## P6/mmm TaB2(0001) on I-42d ZnSiAs2(101)
r2SCAN+rVV10 results
shortest nearest-neighbour distance across the interface: 2.52 Å
dipole potential step across the interface: 0.166 eV

## Ga₂AlAsS₃(11-1) (Cm)
r2SCAN+rVV10 results
specific surface energy: 0.75 J m⁻²

## Ag₂InAsTe₄ (I-4)
r2SCAN+rVV10 results
E_hull: 110 meV per atom
cohesive energy: 2.83 eV atom⁻¹
density: 5.70 g/cc
DFT+SOC formation energy: -0.065 eV atom⁻¹

## NiCO3 (R-3c)
r2SCAN+U results
rigidity modulus: 77 GPa
Young's modulus (Y): 197 GPa

## C14H12N2Se4 (P-1), at 2 GPa
HSE06+D3 results
unit-cell parameter a: 4.318 Å
unit cell dimension b: 8.889 Å
c: 9.301 Å
density: 2.515 g/cc
mean nearest-neighbour distance: 1.212 Å
average distance from the Se site to the atoms in its nearest-neighbour shell: 1.827 Å

## intermetallic TiV₄Mn₅ (P4/mmm)
r2SCAN+SOC results
spin contribution to the magnetization: 0.13 T

## Sc2AlSi2 (P4/mbm), (100) surface, 13.1 Å film
TM results
WF: 3.57 eV

## intermetallic V₅RuGa₂ (P-4m2)
DFT (r2SCAN) results
remark: metallic, and in good metals electrons carry most of the heat
B/G ratio: 2.27
longitudinal elastic wave velocity (vl): 6.45 km s⁻¹
speed of sound (transverse waves): 3.40 km s⁻¹
Debye velocity: 3.80 km s⁻¹
Debye characteristic temperature: 477 K
minimal lattice thermal conductivity (k_min): 1.3 W/(m·K)

## rhombohedral YOF (R-3m), at 600 K
DFT (r2SCAN) results
lattice thermal conductivity: 3.8 W/(m·K)
κL (isotopically pure): 3.8 W/(m·K)
lattice thermal conductivity of a polycrystal with 100 nm grains: 3.2 W/(m·K)
phononic thermal diffusivity: 1.3 mm²/s
CV per unit volume: 3.00 MJ/(m³ K)
heat-capacity-weighted anharmonic linewidth-to-frequency ratio in percent: 5.8

## Cmcm CaSO4(100) on P-3m1 Ge2As2Te5(0001)
r2SCAN+rVV10 with HSE06 band edges results
VBO (CaSO₄ − Ge₂As₂Te₅): -4.00 eV
CBO (CaSO₄ − Ge₂As₂Te₅): 3.77 eV

## h-BN (P63/mmc)
r2SCAN+rVV10 results
volume per atom: 8.8 Å³/atom
experimental value: volume 9.04 Å³/atom (diffraction)

## EuB₄O₇ (europium(II) tetraborate) (Pmn2₁)
DFT (r2SCAN) results
bulk modulus K: 163 GPa

## KAsBrF₃ (P-1)
DFT (r2SCAN) results
⟨q_Bader⟩(K): 0.90 e
⟨q_Bader⟩(As): 1.94 e
⟨q_Bader⟩(Br): -0.67 e
⟨q_Bader⟩(F): -0.72 e

## intermetallic SrCaPd₁₀ (Pmmm)
DFT (r2SCAN) results
Ca quadrupolar coupling constant CQ (absolute value): 2.62 MHz
Ca NQR frequency ν_NQR (highest line): 0.561 MHz

## HfZrO4 (Pc), Ta on Hf's site next to a vacancy of Zr, an ordered alloy
hybrid DFT (HSE06) results
remark: Ta_Hf–v_Zr can rearrange into a lower defect; v_Zr can rearrange into a lower defect
binding energy Eb (> 0 is attractive) for Fermi level in the middle of the gap: 0.95 eV

## Ca2PtCu3Ga4 (P-4m2)
DFT (r2SCAN) results
C11: 119 GPa
C12: 53.8 GPa
C13: 74.2 GPa
C33: 138 GPa
C44: 40.8 GPa
C66: 29.1 GPa